Calculated properties

At the r2SCAN+rVV10 and r2SCAN level, BaAu2GeSe3S (space group P1) shows a vibrational frequency with the highest IR intensity of 357 cm^-1, an integrated IR intensity (strongest peak) of 245 km/mol, a total infrared intensity of 1074 km/mol and a highest polar longitudinal optical phonon frequency of 369 cm^-1.
According to r2SCAN+rVV10, orthorhombic Ca4SbS2 (space group Cmcm) has a shortest Ca–S distance of 2.74 Å and a shortest Ca–Sb distance of 3.11 Å.
According to r2SCAN+rVV10, CsTlGe2Te3 (space group P213) has an E_f of -0.32 eV atom⁻¹.
In experiments on BaAu2S2 (I41/amd), the band gap is 2.49 eV and the optical gap is 2.49 eV (at an unstated temperature). At the GW (G0W0@r2SCAN) level, BaAu2S2 (space group I41/amd) shows a Z(VBM) of 0.77, a spectral weight of the quasiparticle peak at the CBM of 0.81, a calculated E_gap with SO coupling of 2.78 eV and a calculated smallest same-k valence-to-conduction gap with SOC of 2.81 eV.
At the r2SCAN+rVV10 with HSE06 band edges level, P21/c ZrO2(11-1) on I-42d AgInTe2(001) shows a band offset VBM(ZrO2) − VBM(AgInTe2) of -3.03 eV and a band offset CBM(ZrO2) − CBM(AgInTe2) of 1.38 eV.
At the DFT-LDA level, trigonal Zn4PbMgTe6 (space group P3m1) shows a calculated direct gap Eg,dir of 1.105 eV.
At the r²SCAN level, RhInO4 (space group P21/c) shows a volume of 11.6 Å3/atom.
According to r2SCAN+U, Ra2Cu2CmNbO8 (space group P4/mmm) has a largest on-site spin moment (sphere-integrated) of 6.51 μ_B.
At the r²SCAN level, the (312) tetragonal Ti2Si surface (space group I4/mcm) shows a work function of 3.90 eV.
According to r2SCAN+U, rhombohedral WCoSrBaO6 (space group R3m) has an E_f of -2.62 eV atom⁻¹.
At the r²SCAN level, tetragonal AlGa2N3 (space group I-4m2) (external pressure of 10 GPa) shows a lattice constant a of 3.110 Å, a cell parameter along the c axis of 13.15 Å, a ρ of 5.446 g/cm^3, an average nearest-neighbor distance of 1.892 Å, a shortest Al–X distance (X in the first shell) of 1.866 Å and a maximum first-shell bond length around aluminum of 1.866 Å.
Measurements on unstrained RuSi (P213) find a band gap of 0.26 eV (electrical transport). At the HSE level, B20 RuSi ((111) plane strained biaxially by +0.75%) shows a calculated direct gap Eg,dir of 0.867 eV.
At the rVV10 level, SrO4I2 (space group Ccce) shows a lowest optical phonon frequency at Γ (imaginary shown as negative) of 33.82 cm^-1.
At the r²SCAN level, tetragonal Al2GaPtCa (space group I4mm) shows a volume of 19.2 Å3/atom.
According to r²SCAN, Y4InSnN2 (space group P-6m2) has an average net Bader charge per Y atom of 1.65 e, an average net Bader charge per In atom of -1.27 e, an average net Bader charge per Sn atom of -1.23 e and an average net Bader charge per N atom of -2.06 e.
At the r²SCAN level, monoclinic TiAg2BaSSe3 (space group Cm) shows a CBM effective mass of 0.75 m_e.
At the GGA-PBEsol level, tetragonal RuMo2Ti2 (space group I4/mmm) shows a compression modulus of 222 GPa.
At the r²SCAN level, orthorhombic Ni5CoGe3 (space group Amm2) (remark: doubtful) shows a volume of 11.6 Å3/atom.
According to HSE, AgIn5S4Se4 (space group P-42m) has a lattice constant a of 5.754 Å, a cell parameter along the c axis of 11.82 Å, a ρ of 4.778 g/cm^3, an average nearest-neighbor distance of 2.533 Å and a mean separation ⟨d⟩ between indium and its 4 closest neighbors of 2.537 Å.
At the r2SCAN with HSE06 band edges level, O_i in monoclinic NbLuO4 (space group P2/c) shows an ε(+/2+) − Ev of 0.61 eV, an Ec − ε(+/2+) of 4.36 eV, an ε(0/+) − Ev of 0.92 eV, an Ec − ε(0/+) of 4.05 eV, an ε(2-/0) − Ev of 2.53 eV and an Ec − ε(2-/0) of 2.44 eV.
At the r2SCAN+U level, hexagonal PtFe2Ba3O9 (space group P6_3mc) (temp. 600 K) shows a phonon thermal conductivity along the a axis of 1.4 W/m-K, a b-axis lattice thermal conductivity of 1.4 W/m-K and a lattice thermal conductivity along the c axis of 1.4 W/m-K.
According to r²SCAN, orthorhombic La2SiO4Te (space group Pbcm) has a calculated smallest direct gap of 2.54 eV and a calculated E_gap with SO coupling of 2.35 eV.
According to r2SCAN+rVV10, a-Si33.9O62.8N3.3 (remark: a learned potential made the glass; the cells have voids) has a mass density of 2.29 g/cm^3.
According to r²SCAN, tetragonal MnGdSi (space group P4/nmm) has an average net Bader charge per Gd atom of 1.28 e, an average net Bader charge per Mn atom of 0.33 e and an average net Bader charge per Si atom of -1.61 e.
At the HSE level, orthorhombic TlICl4 (space group Fddd) shows a calculated E_gap of 2.86 eV.
At the r²SCAN level, orthorhombic IrNiFeNb (space group Pmmm) shows a Nb atomic magnetic moment μ(Nb) of -0.45 μ_B, a Fe atomic magnetic moment μ(Fe) of 2.46 μ_B, a Ni atomic magnetic moment μ(Ni) of 0.03 μ_B and an Ir atomic magnetic moment μ(Ir) of 0.11 μ_B.
According to r2SCAN+U, monoclinic FeBaPoO6 (space group C2) has a density of states effective mass for electrons of 1.7 m_e, an effective density of states in the conduction band at 300 K of 5.6e+19 cm^-3, a separation between the lowest conduction band and the next one of the same spin of 1.39 eV, an absolute energy difference between the majority- and minority-spin conduction band edges of 0.21 eV, a mh of 5.2 m_e and a density of states effective mass of holes of 4.1 m_e.
At the r²SCAN level, Pd4Au4Zn (space group I4/mmm) shows an absolute value of the nuclear quadrupole coupling constant of zinc of 3.64 MHz and a highest Zn NQR frequency of 1.09 MHz.
At the HSE level, Ni_Co (6-fold site) in hexagonal Co4LaB (space group P6/mmm) (12.5% Ni substitution) (remark: doubtful: the cells may be in different spin or electronic states, so their differences needn't come from the stated change) shows a near-Fermi-level density of states (DOS, window half-width ≈ 0.4 eV) of 0.413 states/eV per atom, a spin polarisation in the vicinity of the Fermi level of -28.69 %, a net spin magnetic moment per cell of 10.83 μ_B and a largest atomic spin magnetic moment of 2.065 μ_B.
According to GGA-PBEsol, a neutral Si vacancy (next to 1 Co, 3 Ni, 3 Pt and 3 Si) in CoPtNiSi3 (space group R3m) (24-atom cell) has a near-Fermi-level density of states (DOS, window half-width ≈ 0.4 eV) of 0.506 states/eV per atom.
According to r²SCAN, orthorhombic CoFe4 (space group Fmmm) has a reflectance dip wavelength of 400 nm and a minimum reflectance of the dip of 49 %.
At the r²SCAN level, monoclinic ReTi2O6 (space group P2_1/c) shows a compression modulus of 218 GPa.